Simulation summary

| compound | space group | system | method | remark | cell volume per atom [Å³/atom] | measured |
|---|---|---|---|---|---|---|
| Nb15W | Cmmm | - | DFT-r2SCAN | - | 17.9 | - |
| LaCoNiAs2 | I-4m2 | - | DFT-r2SCAN | - | 17.6 | - |
| CsZnIn2Cl5 | I4/mcm | - | r2SCAN+rVV10 | - | 28.6 | - |
| Na4Mn2(P2O7)F6 | P2/c | - | r2SCAN+U | - | 12.1 | volume = 12.12 Å³/atom (100 K, diffraction) |
| SrCaAgAu | Amm2 | - | DFT-r2SCAN | - | 28.2 | - |
| Cs2RuCl6 | Fm-3m | - | r2SCAN+rVV10 | - | 28.8 | - |
| HfTi3CrC5 | R3m | (0001) biaxial strain, ε = -2.25% | PET-OMat-S (machine-learned potential) | - | 10.0 | - |
| ordered Cd0.4Hg0.6S0.2Te0.8 | Cm | - | BLYP | - | 37.2 | - |
| MgAgCl3 | P-31m | - | DFT-HSE06 | doubtful: it relaxed to a cell whose proportions differ from the given one's by over 8% | 25.4 | - |
| La2Cu3ZnSn4 | P-4m2 | (001) biaxial strain, ε = -0.75% | PET-OMat-S (machine-learned potential) | - | 22.0 | - |
| Hf5Ni2Pt | Ibam | - | DFT-r2SCAN | - | 18.2 | - |
| Ag2TeI6 | P-31m | - | vdW-DF3-opt1 | - | 34.9 | - |
| MgHg3Se4 | C2/m | - | optPBE-vdW | - | 25.6 | - |
| Ni3PdPt4Pb4 | Cm | - | DFT-r2SCAN | - | 17.8 | - |
| FeSi2B12 | Pnma | - | DFT-r2SCAN | - | 9.2 | - |
| ScHfSi | Amm2 | - | DFT-r2SCAN | - | 20.1 | - |
| Mn3Co8Si5 | Pm-3m | - | DFT-r2SCAN | - | 10.8 | - |
| YB6 (yttrium hexaboride) | Pm-3m | +3% [111] uniaxial strain | mBEEF | - | 9.8 | - |
| Cu2ZrSe3 | C2/m | - | DFT-r2SCAN | - | 21.2 | - |
| LaYRh4Si4 | P4/mmm | - | DFT-r2SCAN | - | 16.9 | - |
| BeMg3S4 | I-42m | - | DFT-PBEsol | - | 20.2 | - |
| Ba3Ga2HfO8 | P-3m1 | - | DFT-r2SCAN | - | 15.6 | - |
| HfNbMo2 | P4/mmm | - | DFT-r2SCAN | - | 17.4 | - |
| ZrRuF8 | P-1 | - | r2SCAN+rVV10 | - | 13.1 | - |
| CaV2Ru3 | P4/mmm | - | DFT-r2SCAN | - | 15.4 | - |
| CsZnAs | C2/m | pressure: 2 GPa | DFT-PBEsol | - | 29.0 | - |
| Cs2CuAuF8 | Immm | - | DFT-r2SCAN | - | 17.9 | - |
| Ba2GaTaO6 | Fm-3m | - | SevenNet-l3i5 (machine-learned potential) | - | 13.6 | - |
| SrSb2O6 (strontium metaantimonate) | P63/mcm | - | DFT-r2SCAN | - | 14.6 | SrSb2O6 (P-31m): volume = 14.35 Å³/atom (294 K, diffraction) |
| ordered Sn0.125Ge0.125Si0.75 | P-42m | - | DFT (LDA) | - | 21.5 | - |
| C5H5BrClN | Pca21 | - | r2SCAN+rVV10 | - | 12.2 | volume = 12.89 Å³/atom (297 K, diffraction) |
| cubic strontium fluoride | Fm-3m | - | MS2 | - | 16.2 | volume = 15.54 Å³/atom (diffraction) |